Computed values

crystal & symmetry & lab value & theory & formation energy per atom [eV atom⁻¹] \\
\hline
La2MgZnS5 & #36 & - & DFT-r2SCAN & -1.97 \\
PdAgSn4 & #123 & - & DFT-r2SCAN & -0.10 \\
MnPtAl & #194 & - & LAK & -0.86 \\
CsNa2BN2 & #139 & - & DFT-r2SCAN & -0.64 \\
Sc4P2Se3 & #12 & - & BEEF-vdW & -1.45 \\
RuAl & #123 & RuAl (Pm-3m): formation enthalpy = -109 kJ/mol (calorimetry) & DFT-PBEsol & -0.63 \\
AuCu2Zn & #123 & - & rMS-RPBEl & -0.15 \\
K3La3USe8 & #166 & - & r2SCAN+rVV10 & -1.97 \\